[r2SCAN+U] Bi5Cu2O12 (space group #12): size of the spin moment per copper atom with spin-orbit interaction included = 0.97 μB, net spin moment μS from a spin-orbit calculation = 5.00 μB per formula unit
[r2SCAN] Cu2SiSe3 (space group #9): largest ωLO among the polar modes = 445 cm-1
[r2SCAN] La3FeGa5 (space group #189): net magnetic moment μ = 0.00 μ_B/atom
[r2SCAN+rVV10] CsNaBr2 (space group P4/nmm): abs(CQ) for Na = 0.079 MHz, frequency of the uppermost Na NQR line = 0.039 MHz
[r2SCAN] Ni9Al3C (space group #123): shortest Ni–C bond length = 1.84 Å, shortest Ni–Al bond length = 2.44 Å, Ni–Ni nearest-neighbor distance = 2.47 Å
[OFR2] Co2Ni7 (space group P-31m): E_f = 0.00 eV/atom
[r2SCAN] Hf3Co2Ru (space group #123): total DOS at the Fermi energy calculated with SOC = 0.34 per eV per atom, cohesive energy per atom with spin-orbit coupling (SOC) = 6.13 eV/atom
[r2SCAN] LaAu (space group #62): single-axis rms displacement u_rms (La, 0 K) = 0.039 Å, single-axis rms displacement u_rms (Au, 0 K) = 0.038 Å
[HSE06+BSE] CsSrCO3F (space group #187): ground-state direct-exciton binding energy = 1.911 eV, 589 nm refractive index with excitonic contributions included = 1.662
[r2SCAN] (001)-oriented Ba2NiIrIn4 surface (space group #38), terminated by half a plane of Ba, with Ba and 2 In beneath: electron work function = 1.99 eV
[r2SCAN with HSE06's shift] a-Ge–As–Te (20 at.% Ge, 8 at.% As and 72 at.% Te) (remark: a learned potential made the glass): refractive index at 1550 nm = 4.379
[r2SCAN with HSE06 band edges] CuScHfS4 (space group #74), Al_Hf defect, in the growth environment that most promotes this defect: defect formation energy ΔHD,q (q = 0, EF = EV) = 1.06 eV, defect formation energy ΔHD,q (q = -1, EF = EV) = 1.07 eV
[r2SCAN + SOC] cubic K2NaYF6, electron transport: 600 K Seebeck coefficient when doped to 1e+18 carriers per cubic centimeter = -509 μV/K, 600 K Seebeck coefficient when doped to 1e+19 carriers per cubic centimeter = -313 μV/K, 600 K Seebeck coefficient when doped to 1e+20 carriers per cubic centimeter = -135 μV/K
[HSE06] α-Si3N4 (space group P31c), Nb on Si's site, site 6c at 0.08 0.51 0: trap level Et − Ev (1+/0) = 2.76 eV, donor ionization energy (1+/0) = 3.37 eV, acceptor ionization energy (0/1−) = 3.90 eV, trap depth Ec − Et (0/1−) = 2.23 eV, trap level Et − Ev (1−/3−) = 5.51 eV, trap depth Ec − Et (1−/3−) = 0.63 eV
[LDA] TaS2 (space group R-3m), -2.4% uniaxial strain along [1-100], other dimensions held (remark: without LO-TO splitting): highest phonon wavenumber at q = 0 (without LO–TO splitting) = 389 cm-1 [experiment: unstrained TaS2 (2H, P63/mmc): highest zone-centre phonon 400 cm⁻¹ (Raman spectroscopy)]
[a dielectric-dependent hybrid + SOC] Sr0.5Ba0.5HfO3/PbSnO3 heterojunction on a (001) PbSnO3 substrate (remark: this method failed a lab check: barrier for electrons): conduction band step from Sr0.5Ba0.5HfO3 to PbSnO3 = -2.041 eV
[r2SCAN+rVV10 with HSE06 band edges] Pm-3m TiIr3(110) on P42/mnm ZnF2(110) (remark: this method failed a lab check: a barrier's change between two metals on one substrate): n-type Schottky barrier height = 1.87 eV, p-type Schottky barrier height = 4.29 eV
[r2SCAN] V8N (space group #136), calculated at 300 K (remark: metallic, and in good metals electrons carry most of the heat; the lattice part leaves out scattering by electrons, so may be too high): lattice contribution to the thermal conductivity along a within one grain of size 100 nm = 17 W m⁻¹ K⁻¹, lattice thermal conductivity along the b axis within a single 100 nm grain = 17 W m⁻¹ K⁻¹, intragranular κ_lat along the c axis (grain size 100 nm) = 39 W m⁻¹ K⁻¹
[r2SCAN] Rb3AlGa2O6 (space group #12): mh* (harmonic average over directions) = 1.432 m₀, polycrystalline shear modulus in the Voigt-Reuss-Hill approximation = 65.26 GPa, Young's modulus (Voigt–Reuss–Hill average) = 166.7 GPa, VRH Poisson's ratio = 0.277, polycrystalline longitudinal elastic wave velocity vl = 6.138 km/s
[SevenNet-l3i5 (machine-learned potential)] Nb2MoCrN4 (space group #187): polycrystalline shear modulus in the Voigt-Reuss-Hill approximation = 43.18 GPa, Young's modulus (Voigt–Reuss–Hill average) = 123.5 GPa, C11 = 376.5 GPa, C12 = 197.2 GPa, C13 = 268.2 GPa, C33 = 529.9 GPa
[r2SCAN] AgAuP4 (space group #65): unscreened intraband plasma energy = 4.32 eV, unscreened plasma energy (minimum over polarisation directions) = 3.24 eV, lowest plasmon energy = 16.51 eV, localised surface plasmon Q factor (−ε1/ε2) for 633 nm light = 0.11, percentage of solar radiation absorbed by an opaque slab = 52 %, T_vis of a 10 nm film = 46 %
[r2SCAN] YbBi2O4Br (space group P4/mmm), at 300 K: lattice thermal conductivity along the a axis = 9.9 W m⁻¹ K⁻¹, lattice contribution to the b-axis thermal conductivity = 9.9 W m⁻¹ K⁻¹, κph ∥ c = 1.6 W m⁻¹ K⁻¹
[r2SCAN+rVV10] SrAl2Si4S12 (space group P4/mcc): density ρ = 2.23 g cm⁻³, energy relative to competing phases = 30 meV/atom, E_coh = 4.53 eV/atom
[r2SCAN+rVV10] amorphous In-doped Ga2O3 (5 cation % In) (remark: a learned potential made the glass): electronic dielectric constant = 3.63, ε_static = 11.9